Simulation summary

- I4/m Hf5Te4 (110)/P-6m2 NbN (10-11) interface: r²SCAN+rVV10 work of separation (WoS) 2.34 J/m2, shortest interatomic distance across the interface 2.34 Å, contact potential difference (CPD) 0.00 eV
- LiGdAg3Ir3S8O32 in C2: HSE06 computed lowest direct bandgap 3.58 eV
- Ga2CaSe4 in P-42m: PET-OMAD-S+D3(BJ) (machine-learned potential) mean atomic volume 27 A^3/atom [measured: Ga2CaSe4 (Fddd): volume 25.00 Å³/atom (diffraction)]
- Sr2Cd4AlInSi2 in C2: PBEsol frequency of the lowest Γ-point optical mode (negative values denote imaginary frequencies) 48.99 1/cm
- C26H24Cd2N6O14 in P-1: HSE06 computed band gap 3.1 eV
- MnMgGeO4 in Pnma: r²SCAN+U bulk/shear modulus ratio 2.17, longitudinal speed of sound 6.68 km s⁻¹, shear wave velocity 3.57 km s⁻¹, average sound speed v_avg 3.99 km s⁻¹, Debye temperature 524 K, minimal lattice thermal conductivity (k_min) 1.5 W/mK [measured: longitudinal speed of sound 6.65 km/s (olivine structure, polycrystal, bulk density 4.35 g/cm3), transverse speed of sound 3.62 km/s (olivine structure, polycrystal, bulk density 4.35 g/cm3)]
- PdZnCuF6 in P-31c: r²SCAN and HSE06 ωLO,max 495 1/cm
- Cu3Ba2NaS5 in C2/m: r²SCAN bulk/shear modulus ratio 2.15, longitudinal speed of sound 4.34 km s⁻¹, shear wave velocity 2.32 km s⁻¹, average sound speed v_avg 2.60 km s⁻¹, Debye temperature 279 K, minimal lattice thermal conductivity (k_min) 0.65 W/mK
- Mo3CsO9 in P6/mmm: r²SCAN+rVV10 mean atomic volume 14 A^3/atom [measured: Mo3CsO9 (C2/m): volume 15.06 Å³/atom (diffraction)]
- PtSc4C2 in Cmcm: r²SCAN volume dependence of the magnetic moment, ∂ln m/∂ln V 0.34, B 126 GPa
- Pt2CeB in P6_222: r²SCAN B 2p PDOS per atom integrated over occupied states 2.5, occupied B 2p band center relative to the Fermi level -4.43 eV
- ScAsO3 in R3m: r²SCAN shear elastic modulus 33 GPa, elastic modulus (E) 88 GPa
- IrMnCuO6 in P-1: r²SCAN+U magnitude of the spin contribution to the copper magnetic moment in the presence of SOC 0.67 μ_B, magnitude of the spin contribution to the manganese magnetic moment in the presence of SOC 2.55 μ_B, magnitude of the spin contribution to the iridium magnetic moment in the presence of SOC 0.87 μ_B
- Zr3IrAl3Si2 in P-62m: r²SCAN Al quadrupolar coupling constant CQ (absolute value) 7.80 MHz, highest Al NQR frequency 2.21 MHz, main component Vzz of the EFG tensor at Si -2.49 ×10²¹ V/m², Si-site field-gradient asymmetry parameter 0.00
- patronite VS4 (0 1 0) in C2/c, top layer S, then 2 S: r²SCAN+rVV10 local magnetic moment of the topmost V atoms 0.96 μ_B
- Ga2PdMgBa in Imm2: r²SCAN elastic constant C44 29.3 GPa, elastic constant C55 29.1 GPa, elastic constant C66 14.0 GPa
- Pm-3m NbO (110)/Pn-3m Cu2O (110) interface: r²SCAN+rVV10 shortest interatomic distance across the interface 2.04 Å
- SnNbTiC in P-3m1: r²SCAN mean imaginary dielectric constant ε₂ due to interband transitions at wavelengths of 800 to 2500 nm 36
- ScRbO2 in P6_3/mmc, uniaxial strain ∥ [1-100]: +2%, transverse dimensions constant: PET-OMAD-S (machine-learned potential) frequency of the lowest Γ-point optical mode (negative values denote imaginary frequencies) 65.20 1/cm
- NbIr/AlGaSb2 (110) Schottky junction: r²SCAN areal energy density of the interface 0.63 J/m2
- interface of Si0.40625Ge0.59375 with Si0.03125Ge0.96875 on a (001) Ge substrate: HSE06+SOC conduction-band edge of Si0.03125Ge0.96875 above that of Si0.40625Ge0.59375 0.239 eV, valence-band edge of Si0.40625Ge0.59375 above that of Si0.03125Ge0.96875 -0.217 eV, computed energy gap of Si0.40625Ge0.59375 0.710 eV, computed energy gap of Si0.03125Ge0.96875 0.733 eV
- TaCs2Br4F2 in C2/m: HSE06 max. abs. magnetic moment per Ta atom (within atomic spheres) 0.34 μ_B
- ZnAgMgSr in R3m: r²SCAN enthalpy of formation -0.2 eV atom⁻¹
- C13H14FNO6 in P-1: r²SCAN+rVV10 main component Vzz of the EFG tensor at N -2.29 ×10²¹ V/m², N-site field-gradient asymmetry parameter 0.20, N quadrupolar coupling constant CQ (absolute value) 1.13 MHz, highest N NQR frequency 0.903 MHz, main component Vzz of the EFG tensor at F 30.1 ×10²¹ V/m², F-site field-gradient asymmetry parameter 0.02